First-principles data

MnTiO3-I by r2SCAN+U, Reuss's bound at 300 K → Reuss bulk modulus at 300 K by r2SCAN+U 166.0 GPa [measured: bulk modulus 170 GPa]